Task: estimate the r2SCAN+rVV10 shifted to the HSE06 gap result for rhombohedral HfP₂S₆ [R3, #146].
Answer: n(0) 2.49, optical dielectric constant 6.21, n(589 nm) 2.67, birefringence Δn at long wavelengths 0.256, birefringence (λ = 589 nm) 0.317 and Abbe number (νd) 9.9

Task: estimate the HSE06 with spin–orbit coupling result for electron carriers in orthorhombic HgCu₂SiSe₂S₂ [Fmm2, #42].
Answer: S at carrier concentration 1e+18 cm⁻³ and T = 900 K -446 μV K⁻¹, S at carrier concentration 1e+19 cm⁻³ and T = 900 K -258 μV K⁻¹ and S at carrier concentration 1e+20 cm⁻³ and T = 900 K -132 μV K⁻¹

Q: What does r2SCAN give for hexagonal MoTaHf₂C₄ [P6₃/mmc, #194]?
A: The density ρ is 12.34 g/cm3, the decomposition energy ΔEd (compound minus competing phases) is 14 meV atom⁻¹, the atomisation energy per atom is 7.88 eV/atom and the N(EF) is 0.23 per eV per atom.

Q: What does r2SCAN shifted to the HSE06 gap give for orthorhombic Ta₃LaO₉ [Pnma, #62]?
A: The n(0) is 2.18, the optical dielectric constant is 4.74, the n(589 nm) is 2.23, the birefringence Δn at long wavelengths is 0.087, the birefringence (λ = 589 nm) is 0.101 and the Abbe number (νd) is 31.

Task: estimate the r2SCAN+U result for monoclinic MoTaCa₂O₆ [P2₁/m, #11].
Answer: elastic stiffness constant C46 0.2 GPa

Task: estimate the r2SCAN+rVV10 result for trigonal HgAg₂Rb₃Cl₉ [P-3m1, #164].
Answer: electric field gradient Vzz at Ag -0.02 ×10²¹ V/m²

Q: What does the RPA on the volume (on r2SCAN's orbitals) give for orthorhombic BeSiN2 [Pna21]?
A: The equilibrium volume V0 within the random phase approximation (RPA) is 8.36 Å³/atom.
Experiment gives it a volume of 8.36 Å³/atom (diffraction).

Q: What does r2SCAN give for Y2MoO4(SeO3)2 [P-1]?
A: The calculated minimum direct energy gap is 3.50 eV.

Task: estimate the r2SCAN result for orthorhombic Al₆Ir₅La₃ [Pmmn, #59].
Answer: average net Bader charge per La atom 1.47 e, average net Bader charge per Ir atom -2.94 e and average net Bader charge per Al atom 1.71 e

Task: estimate the r2SCAN result for the (0 0 1) face of orthorhombic MoNb₂Ge₆ [C222, #21] (13.4 Å film).
Answer: mean nearest-neighbour distance 2.579 Å, distance between the top and bottom atomic planes of the slab 11.49 Å and closest atom–atom distance 2.546 Å

Task: estimate the r2SCAN result for tetragonal Zn₅OSe₄ [I-4m2, #119].
Answer: formation enthalpy -0.91 eV/atom

Task: estimate the r2SCAN result for K2NaBO3 [C2].
Answer: electric field gradient Vzz at Na 2.11 ×10²¹ V/m², asymmetry parameter η of the Na EFG tensor 0.25, magnitude of the Na quadrupole coupling constant 5.31 MHz, frequency of the uppermost Na NQR line 2.68 MHz, electric field gradient Vzz at B 2.60 ×10²¹ V/m² and asymmetry parameter η of the B EFG tensor 0.06

Q: What does r2SCAN give for N migration by the vacancy mechanism in Y2O3 [Ia-3] (bixbyite, on O's site, paired with a vacancy of O, charge +1)?
A: The energy barrier for three-dimensional migration is 1.46 eV and the maximum E_saddle among steps that move the dopant is 1.22 eV.

Task: estimate the r2SCAN+rVV10 result for amorphous Si₀.₂₂₁B₀.₃₂₄N₀.₄₅₆:H (32 at.% H, 1.967 g/cc) (remark: a learned potential made the glass).
Answer: mean Z*_B 1.73 e, mean Z*_H -0.36 e, mean Z*_N -2.16 e and mean Z*_Si 2.68 e

Q: What does HSE06 give for the (0 0 1) face of triclinic LaH₆P₃O₆ [P-1, #2] (top layer H₂P, then O, from the bulk band edges)?
A: The E_vac − E_CBM is 0.58 eV.

Task: estimate the PBEsol result for the (10-12) surface of LaMg2P2 [P-3m1].
Answer: workfunction 3.51 eV

Q: What does HSE06 give for rhombohedral PaSc₃Tl₃Se₈ [R-3m, #166]?
A: The calculated band gap Eg is 1.40 eV.

Task: estimate the r2SCAN shifted to the HSE06 gap result for monoclinic Mo₃ThK₂O₁₂ [C2/c, #15].
Answer: lowest photon energy with direct absorption coefficient α_dir ≥ 1 μm⁻¹ 5.06 eV, calculated blueshift of the absorption onset from the bandgap 0.02 eV, lowest photon energy with direct absorption coefficient α_dir ≥ 10 μm⁻¹ 5.40 eV, direct optical absorption coefficient α at λ = 589 nm 0.00 per μm and photovoltaic efficiency limit of a 0.5 μm film from direct optical transitions 0.0 %

Q: What does r2SCAN give for monoclinic TiPb₃O₅ [P2₁, #4] (at 300 K)?
A: The phonon frequency at which cumulative κ_lat reaches 50% of the total is 26 cm^-1 and the phonon frequency at which cumulative κ_lat reaches 90% of the total is 248 cm^-1.

Task: estimate the r2SCAN+rVV10 result for monoclinic C₉H₁₄O₅ [P2₁, #4].
Answer: B/G ratio 2.07, vl 3.66 km/s, transverse sound velocity 1.99 km/s, average speed of sound 2.22 km/s, Debye temperature (ΘD) 326 K and minimum lattice thermal conductivity κ_min 1.0 W/(m K)

Q: What does r2SCAN's bands fitted to HSE06's (with spin-orbit coupling) give for monoclinic Zn₃Te₂Se [Cc, #9]?
A: The Eg used (HSE06+SOC) is 1.84 eV.

Task: estimate the HSE06 result for orthorhombic PuI₂Cl [Immm, #71].
Answer: calculated monolayer energy gap 2.77 eV

Task: estimate the r2SCAN result for rhombohedral ZnCuNiCa [R3m, #160].
Answer: ρλ figure of merit along the worst transport axis 23.5 ×10⁻¹⁶ Ω m²

Q: What does r2SCAN give for Hf4GeSi [I422]?
A: The electric field gradient Vzz at Hf is -5.67 ×10²¹ V/m², the asymmetry parameter η of the Hf EFG tensor is 0.29, the magnitude of the Hf quadrupole coupling constant is 462 MHz, the frequency of the uppermost Hf NQR line is 98.2 MHz, the electric field gradient Vzz at Ge is 11.4 ×10²¹ V/m² and the asymmetry parameter η of the Ge EFG tensor is 0.00.

Q: What does r2SCAN give for orthorhombic Al₂Au₃Ba [Cmcm, #63]?
A: The modulus of elasticity in shear is 29.5 GPa, the Young's modulus E is 78.9 GPa, the Poisson's ratio is 0.34, the density ρ is 9.96 g/cm3, the inverse volume compressibility is 80.7 GPa and the universal anisotropic index is 0.44.

Q: What does HISS give for monoclinic In₃Pt₂Y₂ [C2/m, #12]?
A: The near-Fermi-level density of states (DOS, window half-width ≈ 0.2 eV) is 0.565 states/eV per atom.

Task: estimate the HSE06 result for Mg2Cd2CoCu3 [P4mm] (1 + 1 superlattice) (remark: doubtful: it includes the strain energy of another functional's geometry).
Answer: formation enthalpy -0.04 eV/atom

Task: estimate the r2SCAN result for the (10-10) surface of Zr3Cu4Si2 [P-62m] (ending in half a plane of Cu over ZrCu2).
Answer: workfunction 4.09 eV

Q: What does r2SCAN give for orthorhombic In₆Ba₄O₁₃ [Iba2, #45]?
A: The Froehlich coupling parameter of the electron polaron is 1.59, the polaron binding energy E_pol (electron) is 79 meV, the polaronic electron mass is 0.38 m_0 and the average energy of the polar longitudinal-optic modes is 48 meV.

Q: What does HSE06 give for monoclinic TlSbO₂ [C2/c, #15]?
A: The calculated band gap Eg is 1.79 eV.

Q: What does PBEsol give for triclinic Ga₂Cs₂BrCl₅ [P1, #1] (+2% biaxial strain in the (001) plane)?
A: The lowest optical phonon frequency at Γ (imaginary shown as negative) is 26.54 cm^-1, the ε∞ (isotropic average) is 2.749 and the long-wavelength refractive index n∞ averaged over polarisation directions is 1.658.

Q: What does OFR2 give for orthorhombic AlCo₃W₂ [Cmmm, #65] (on the lattice of Ti2Co3Al)?
A: The near-Fermi-level density of states (DOS, window half-width ≈ 0.2 eV) is 0.459 states/eV per atom, the degree of spin polarisation around EF is 17.58 % and the maximum site-projected spin moment is 1.460 μB.